Computed values

Calculations on potassium pentafluorobismuthate(III) in Pnma with r2SCAN yield an ω$_{max}$ of 442 cm-1, a highest zone-centre LO frequency of 442 cm-1, a ⟨ω$_{ph}$⟩ of 186 cm-1, a Debye characteristic temperature from the first moment of the phonon spectrum of 358 K, a widest gap in the phonon density of states of 0 cm-1 and a zero-point energy (ZPE) of 34.7 meV atom⁻¹. With r2SCAN, we obtain for ordered Na$_2$AgAs$_{0.5}$P$_{0.5}$ in Amm2 an ω$_{max}$ of 329 cm-1, a highest zone-centre LO frequency of 329 cm-1, a ⟨ω$_{ph}$⟩ of 139 cm-1, a Debye characteristic temperature from the first moment of the phonon spectrum of 267 K, a widest gap in the phonon density of states of 49 cm-1 and a zero-point energy (ZPE) of 25.9 meV atom⁻¹. With r²SCAN+U, we obtain for rhombohedral BiFeO3 in R3c an ω$_{max}$ of 654 cm-1, a ⟨ω$_{ph}$⟩ of 297 cm-1, a Debye characteristic temperature from the first moment of the phonon spectrum of 569 K, a widest gap in the phonon density of states of 33 cm-1, a zero-point energy (ZPE) of 55.2 meV atom⁻¹ and a constant-volume specific heat (Cv, 298 K) of 0.328 J g⁻¹ K⁻¹. With r²SCAN+rVV10, we obtain for ordered ZnTe$_{0.8}$S$_{0.2}$ in Imm2 an ω$_{max}$ of 313 cm-1, a highest zone-centre LO frequency of 313 cm-1, a ⟨ω$_{ph}$⟩ of 143 cm-1, a Debye characteristic temperature from the first moment of the phonon spectrum of 275 K, a widest gap in the phonon density of states of 20 cm-1 and a zero-point energy (ZPE) of 26.6 meV atom⁻¹. Calculations on rock-salt LaP in Fm-3m with r²SCAN+rVV10 (remark: may be too low, without LO-TO splitting) yield an ω$_{max}$ of 296 cm-1. Measurements on NiNb4Si (P4/mcc) find a Debye temperature of 415 K (calorimetric, heat capacity). Calculations on NiNb$_4$Si in P4/mcc with r2SCAN yield an ω$_{max}$ of 442 cm-1, a ⟨ω$_{ph}$⟩ of 208 cm-1, a Debye characteristic temperature from the first moment of the phonon spectrum of 400 K, a widest gap in the phonon density of states of 0 cm-1, a zero-point energy (ZPE) of 38.7 meV atom⁻¹ and a constant-volume specific heat (Cv, 298 K) of 0.297 J g⁻¹ K⁻¹. Calculations on Bi$_3$Sr in Pm-3m with r²SCAN+rVV10 yield an ω$_{max}$ of 120 cm-1, a ⟨ω$_{ph}$⟩ of 63 cm-1, a Debye characteristic temperature from the first moment of the phonon spectrum of 121 K, a widest gap in the phonon density of states of 11 cm-1, a zero-point energy (ZPE) of 11.8 meV atom⁻¹ and a constant-volume specific heat (Cv, 298 K) of 0.138 J g⁻¹ K⁻¹. Calculations on BaSb$_2$ in P2$_1$/m with r²SCAN+rVV10 (remark: may be too low, without LO-TO splitting) yield an ω$_{max}$ of 170 cm-1. Calculations on CaP$_6$N$_{12}$H$_4$ in Cmce with r2SCAN yield an ω$_{max}$ of 3433 cm-1, a highest zone-centre LO frequency of 3418 cm-1, a ⟨ω$_{ph}$⟩ of 796 cm-1, a Debye characteristic temperature from the first moment of the phonon spectrum of 1527 K, a widest gap in the phonon density of states of 2017 cm-1 and a zero-point energy (ZPE) of 148.0 meV atom⁻¹. With r²SCAN+rVV10, we obtain for ZnC$_4$N$_2$F$_{18}$As$_2$ in P2$_1$/c an ω$_{max}$ of 2413 cm-1, a ⟨ω$_{ph}$⟩ of 449 cm-1, a Debye characteristic temperature from the first moment of the phonon spectrum of 861 K, a widest gap in the phonon density of states of 1170 cm-1, a zero-point energy (ZPE) of 83.4 meV atom⁻¹ and a constant-volume specific heat (Cv, 298 K) of 0.751 J g⁻¹ K⁻¹. With r2SCAN, we obtain for SnCoNb half-Heusler an ω$_{max}$ of 315 cm-1, a highest zone-centre LO frequency of 315 cm-1, a ⟨ω$_{ph}$⟩ of 195 cm-1, a Debye characteristic temperature from the first moment of the phonon spectrum of 374 K, a widest gap in the phonon density of states of 10 cm-1 and a zero-point energy (ZPE) of 36.3 meV atom⁻¹. With r2SCAN, we obtain for gadolinium indate in P6$_3$cm an ω$_{max}$ of 637 cm-1, a ⟨ω$_{ph}$⟩ of 306 cm-1, a Debye characteristic temperature from the first moment of the phonon spectrum of 587 K, a widest gap in the phonon density of states of 21 cm-1, a zero-point energy (ZPE) of 56.9 meV atom⁻¹ and a constant-volume specific heat (Cv, 298 K) of 0.317 J g⁻¹ K⁻¹. With r²SCAN+rVV10, we obtain for C$_{12}$H$_{12}$Ag$_2$CoN$_8$ in P-42$_1$c an ω$_{max}$ of 3262 cm-1, a ⟨ω$_{ph}$⟩ of 1035 cm-1, a Debye characteristic temperature from the first moment of the phonon spectrum of 1985 K, a widest gap in the phonon density of states of 1708 cm-1, a zero-point energy (ZPE) of 192.5 meV atom⁻¹ and a constant-volume specific heat (Cv, 298 K) of 0.651 J g⁻¹ K⁻¹. Calculations on Mg2FeH6 in Fm-3m with r2SCAN yield an ω$_{max}$ of 2004 cm-1, a ⟨ω$_{ph}$⟩ of 848 cm-1, a Debye characteristic temperature from the first moment of the phonon spectrum of 1627 K, a widest gap in the phonon density of states of 772 cm-1, a zero-point energy (ZPE) of 157.8 meV atom⁻¹ and a constant-volume specific heat (Cv, 298 K) of 0.945 J g⁻¹ K⁻¹. Calculations on CaAl6(SO4)4(OH)12 in R-3m with r²SCAN+rVV10 yield an ω$_{max}$ of 3668 cm-1, a highest zone-centre LO frequency of 3668 cm-1, a ⟨ω$_{ph}$⟩ of 800 cm-1, a Debye characteristic temperature from the first moment of the phonon spectrum of 1535 K, a widest gap in the phonon density of states of 2252 cm-1 and a zero-point energy (ZPE) of 148.8 meV atom⁻¹. Calculations on MgCa$_2$Se$_3$ in Immm with r2SCAN yield an ω$_{max}$ of 285 cm-1, a highest zone-centre LO frequency of 285 cm-1, a ⟨ω$_{ph}$⟩ of 152 cm-1, a Debye characteristic temperature from the first moment of the phonon spectrum of 292 K, a widest gap in the phonon density of states of 0 cm-1 and a zero-point energy (ZPE) of 28.3 meV atom⁻¹. Calculations on FeZnMg$_{14}$O$_{16}$ in P4/mmm with r²SCAN+U yield an ω$_{max}$ of 689 cm-1, a highest zone-centre LO frequency of 681 cm-1, a ⟨ω$_{ph}$⟩ of 384 cm-1, a Debye characteristic temperature from the first moment of the phonon spectrum of 736 K, a widest gap in the phonon density of states of 0 cm-1 and a zero-point energy (ZPE) of 71.3 meV atom⁻¹. With r2SCAN, we obtain for Ga$_2$MgSc$_2$ in P4/mbm an ω$_{max}$ of 278 cm-1, a ⟨ω$_{ph}$⟩ of 173 cm-1, a Debye characteristic temperature from the first moment of the phonon spectrum of 332 K, a widest gap in the phonon density of states of 0 cm-1, a zero-point energy (ZPE) of 32.2 meV atom⁻¹ and a constant-volume specific heat (Cv, 298 K) of 0.462 J g⁻¹ K⁻¹. Calculations on manganese selenite in P2$_1$/c with r²SCAN+U yield an ω$_{max}$ of 887 cm-1, a highest zone-centre LO frequency of 887 cm-1, a ⟨ω$_{ph}$⟩ of 335 cm-1, a Debye characteristic temperature from the first moment of the phonon spectrum of 643 K, a widest gap in the phonon density of states of 126 cm-1 and a zero-point energy (ZPE) of 62.3 meV atom⁻¹. With r2SCAN, we obtain for Cs$_2$V$_2$O$_6$·H$_2$O in Pbcm an ω$_{max}$ of 3542 cm-1, a highest zone-centre LO frequency of 3542 cm-1, a ⟨ω$_{ph}$⟩ of 544 cm-1, a Debye characteristic temperature from the first moment of the phonon spectrum of 1043 K, a widest gap in the phonon density of states of 1836 cm-1 and a zero-point energy (ZPE) of 101.1 meV atom⁻¹. Calculations on CoBaF$_4$ in Cc with r²SCAN+U yield an ω$_{max}$ of 507 cm-1 and a highest zone-centre LO frequency of 506 cm-1. Calculations on tricalcium aluminate in I4/mmm with r2SCAN yield an ω$_{max}$ of 825 cm-1, a highest zone-centre LO frequency of 825 cm-1, a ⟨ω$_{ph}$⟩ of 377 cm-1, a Debye characteristic temperature from the first moment of the phonon spectrum of 724 K, a widest gap in the phonon density of states of 0 cm-1 and a zero-point energy (ZPE) of 70.1 meV atom⁻¹. With r2SCAN, we obtain for Nb$_3$B$_2$ in P4/mbm an ω$_{max}$ of 648 cm-1, a ⟨ω$_{ph}$⟩ of 345 cm-1, a Debye characteristic temperature from the first moment of the phonon spectrum of 661 K, a widest gap in the phonon density of states of 173 cm-1, a zero-point energy (ZPE) of 64.1 meV atom⁻¹ and a constant-volume specific heat (Cv, 298 K) of 0.325 J g⁻¹ K⁻¹. Calculations on C$_2$H$_7$N$_4$SBr in P-1 with r²SCAN+rVV10 yield an ω$_{max}$ of 3558 cm-1, a highest zone-centre LO frequency of 3558 cm-1, a ⟨ω$_{ph}$⟩ of 1114 cm-1, a Debye characteristic temperature from the first moment of the phonon spectrum of 2137 K, a widest gap in the phonon density of states of 1543 cm-1 and a zero-point energy (ZPE) of 207.2 meV atom⁻¹. Calculations on InPO$_4$·H$_2$O in P-1 with r2SCAN yield an ω$_{max}$ of 3439 cm-1, a highest zone-centre LO frequency of 3439 cm-1, a ⟨ω$_{ph}$⟩ of 734 cm-1, a Debye characteristic temperature from the first moment of the phonon spectrum of 1407 K, a widest gap in the phonon density of states of 1683 cm-1 and a zero-point energy (ZPE) of 136.4 meV atom⁻¹. Calculations on ZnAgPS$_4$ in I-4 with r2SCAN yield an ω$_{max}$ of 562 cm-1, a highest zone-centre LO frequency of 562 cm-1, a ⟨ω$_{ph}$⟩ of 235 cm-1, a Debye characteristic temperature from the first moment of the phonon spectrum of 451 K, a widest gap in the phonon density of states of 70 cm-1 and a zero-point energy (ZPE) of 43.7 meV atom⁻¹. Calculations on half-Heusler BiCuMg in F-43m with r2SCAN yield an ω$_{max}$ of 243 cm-1, a ⟨ω$_{ph}$⟩ of 135 cm-1, a Debye characteristic temperature from the first moment of the phonon spectrum of 258 K, a widest gap in the phonon density of states of 41 cm-1, a zero-point energy (ZPE) of 25.1 meV atom⁻¹ and a constant-volume specific heat (Cv, 298 K) of 0.242 J g⁻¹ K⁻¹. With r2SCAN, we obtain for Hf4CN3 in R-3m an ω$_{max}$ of 665 cm-1, a ⟨ω$_{ph}$⟩ of 329 cm-1, a Debye characteristic temperature from the first moment of the phonon spectrum of 630 K, a widest gap in the phonon density of states of 246 cm-1, a zero-point energy (ZPE) of 61.1 meV atom⁻¹ and a constant-volume specific heat (Cv, 298 K) of 0.204 J g⁻¹ K⁻¹. With r2SCAN, we obtain for L12 Mn3Ge in Pm-3m an ω$_{max}$ of 283 cm-1, a ⟨ω$_{ph}$⟩ of 184 cm-1, a Debye characteristic temperature from the first moment of the phonon spectrum of 353 K, a widest gap in the phonon density of states of 0 cm-1 and a zero-point energy (ZPE) of 34.2 meV atom⁻¹. With r²SCAN+U, we obtain for 2H-cuprous chromite an ω$_{max}$ of 753 cm-1, a ⟨ω$_{ph}$⟩ of 377 cm-1, a Debye characteristic temperature from the first moment of the phonon spectrum of 724 K, a widest gap in the phonon density of states of 11 cm-1, a zero-point energy (ZPE) of 70.2 meV atom⁻¹ and a constant-volume specific heat (Cv, 298 K) of 0.501 J g⁻¹ K⁻¹. With r2SCAN, we obtain for ordered Na$_{0.5}$Li$_{0.5}$BNH$_5$ in P-1 an ω$_{max}$ of 3532 cm-1, a ⟨ω$_{ph}$⟩ of 1111 cm-1, a Debye characteristic temperature from the first moment of the phonon spectrum of 2132 K, a widest gap in the phonon density of states of 1080 cm-1, a zero-point energy (ZPE) of 206.6 meV atom⁻¹ and a constant-volume specific heat (Cv, 298 K) of 1.85 J g⁻¹ K⁻¹. Calculations on In$_9$Ir$_2$Ba in P6/mmm with r2SCAN yield an ω$_{max}$ of 256 cm-1, a ⟨ω$_{ph}$⟩ of 104 cm-1, a Debye characteristic temperature from the first moment of the phonon spectrum of 200 K, a widest gap in the phonon density of states of 69 cm-1, a zero-point energy (ZPE) of 19.4 meV atom⁻¹ and a constant-volume specific heat (Cv, 298 K) of 0.187 J g⁻¹ K⁻¹.